We ran optB86b-vdW on UAl3 (Pm-3m) and found that its formation energy is -0.13 eV per atom. Experiment gives it a formation enthalpy of -105.4 kJ/mol (powder, 293 K, acid solution calorimetry). We ran r2SCAN+rVV10 on Sc2Te (C2/m) and found that its formation energy is -0.87 eV per atom. When LaCaSr2S4 (P2/m) is calculated with r2SCAN+rVV10, the formation energy is -2.44 eV per atom. When Ce6Si4S17 (P-1) is calculated with r²SCAN, the formation energy is -1.73 eV per atom.